We ran r2SCAN meta-GGA on tetragonal W7Ge3 (#123) and found that its total magnetic moment per atom is 0.00 μB per atom.
We ran WC on the (110) facet of monoclinic FeBi2F8 (#12) (11.5 Å slab) and found that its total magnetic moment per atom is 0.36 μB per atom.
When rhombohedral Sc3Te4 (#160) is calculated with r2SCAN+rVV10, the total magnetic moment per atom is 0.00 μB per atom.
When rhombohedral Pr2Co14Al3 (#166) is calculated with r2SCAN meta-GGA (remark: 4f moments left out), the total magnetic moment per atom is 1.14 μB per atom.
We ran r2SCAN meta-GGA on Na4GaVO4 (R-3m) and found that its total magnetic moment per atom is 0.00 μB per atom.
When LiNbO3-type ZnGeO3 (R3c) is calculated with HSE06 hybrid DFT, the total magnetic moment per atom is 0.00 μB per atom.
We ran r2SCAN meta-GGA on tetragonal Pd2CuZn2Al (#123) and found that its total magnetic moment per atom is 0.00 μB per atom.
When orthorhombic Cs2BaNpO5 (#71) is calculated with r2SCAN+U, the total magnetic moment per atom is 0.00 μB per atom.
We ran r2SCAN+rVV10 on tetragonal SrBiMn2O6 (#107) and found that its total magnetic moment per atom is 0.70 μB per atom.
We ran r2SCAN meta-GGA on cubic MnCo2Al (#225) (under biaxial strain of -0.8% in the (110) plane) and found that its total magnetic moment per atom is 1.02 μB per atom. As measured, MnCo2Al (Fm-3m) has a net moment of 1 μB/atom (at 4.2 K, by magnetometry, on a polycrystal).
We ran DFT-LDA on orthorhombic CuGeO3 (uniaxial [010] strain of -1.5%) (remark: not the ground state) and found that its total magnetic moment per atom is 0.00 μB per atom.
When hexagonal Eu(OH)Cl (#186) is calculated with r2SCAN meta-GGA, the total magnetic moment per atom is 1.75 μB per atom.